Computed values

Q: What does r2SCAN meta-GGA give for W3Al4Ge2 (C2)?
A: The computed band gap is 0.00 eV.

Q: What does HSE06 hybrid DFT give for C8H14CaCl2N6O4 (P-1)?
A: The computed band gap is 4.87 eV.

Q: What does HSE06 hybrid DFT give for Zn2TiTe4 (I-42m)?
A: The computed band gap is 1.12 eV.

Task: estimate the r2SCANh result for BaZn2N2 (I41/amd).
Answer: computed band gap 1.80 eV

Task: estimate the HSE06 hybrid DFT result for YBr2Cl (C2/m).
Answer: computed band gap 5.00 eV

Task: estimate the r2SCAN+rVV10 result for LaPdSb (P6_3mc).
Answer: computed band gap 0.00 eV

Q: What does DD-PBE0 give for LaYO3 (R-3) (+0.75% biaxial strain parallel to (11-20))?
A: The computed band gap is 6.23 eV.

Q: What does HSEsol give for chalcopyrite TlCuSe2?
A: The computed band gap is 0.00 eV.

Q: What does HSE06 hybrid DFT give for Cs2InCrI6 (Fm-3m) (remark: not the ground state)?
A: The computed band gap is 1.09 eV.

Task: estimate the HSE06 hybrid DFT result for K2CuCoF6 (P4/mmm).
Answer: computed band gap 2.49 eV

Q: What does r2SCAN meta-GGA give for LaCo9Si4 (I4/mcm)?
A: The computed band gap is 0.00 eV.
When it is measured, the band gap is 0 eV (a metal, no gap).

Task: estimate the r2SCAN+rVV10 result for Y2AsBi (P4/mmm) (on the lattice of Y2AsSb).
Answer: computed band gap 0.00 eV

Task: estimate the HSE06 hybrid DFT result for C14H13NO3S (P-1).
Answer: computed band gap 3.67 eV

Q: What does vdW-DF-cx give for Sr2TeCl2 (R-3m) (in the Sr2TeBr2 lattice)?
A: The computed band gap is 3.30 eV.

Task: estimate the HSE06 hybrid DFT result for Ba3TiO5 (I4/mcm).
Answer: computed band gap 4.17 eV

Q: What does DFT-LDA give for Li2BaS2 (P-3m1)?
A: The computed band gap is 2.51 eV.

Q: What does r2SCAN meta-GGA give for LaRh3Si2 (Imma)?
A: The computed band gap is 0.00 eV.
In experiments on it, the band gap is 0 eV (a metal, no gap).

Q: What does HSE06 hybrid DFT give for Dy3GaTe2 (C2/m) (remark: 4f levels left out)?
A: The computed band gap is 0.00 eV.

Task: estimate the HSE06 hybrid DFT result for CuNi2Ge4O12 (P-1).
Answer: computed band gap 1.07 eV

Task: estimate the HSE06 hybrid DFT result for CaGa4O7 (C2/c) (ε_[010] = +1%, uniaxial).
Answer: computed band gap 4.40 eV

Task: estimate the HSE06 hybrid DFT result for NaGaH3 (P2_1/c).
Answer: computed band gap 4.34 eV

Task: estimate the HSE06 hybrid DFT result for SrIn2Ge (P21/m).
Answer: computed band gap 0.00 eV

Q: What does PBEsol with its own U and V give for corundum-type Mg4Ta2O9 (P-3c1) (at the r²SCAN equilibrium geometry)?
A: The computed band gap is 4.86 eV.

Q: What does HSE06 hybrid DFT give for GeO2 (I4_1/amd)?
A: The computed band gap is 4.57 eV.
In the lab, GeO2 (rutile, P42/mnm) shows a band gap of 4.6 eV.

Q: What does r2SCAN+U give for Pb2FePuO8 (Cmmm)?
A: The computed band gap is 1.27 eV.

Q: What does GAM give for K2Ga2As3 (P21/c) (+0.75% uniaxial strain along [100])?
A: The computed band gap is 1.16 eV.

Q: What does r2SCAN+rVV10 give for CuAu-ordered AgInS2?
A: The computed band gap is 0.61 eV.
As measured, AgInS2 (orthorhombic) has a band gap of 1.98 eV (bulk value).

Task: estimate the MS0 result for Mg2ZnS2Se (Cmc2_1).
Answer: computed band gap 3.56 eV

Q: What does HSE06 hybrid DFT give for C17H18O3S (P-1)?
A: The computed band gap is 4.51 eV.

Task: estimate the HSE06 hybrid DFT result for a disordered solid solution of Ge0.938Zn0.062Se (Pnma).
Answer: computed band gap 1.52 eV

Q: What does r2SCAN+rVV10 give for C5H11N2O5P (P-1)?
A: The computed band gap is 3.73 eV.

Q: What does r2SCAN+rVV10 give for Mg2Ni3Si (R-3m)?
A: The computed band gap is 0.00 eV.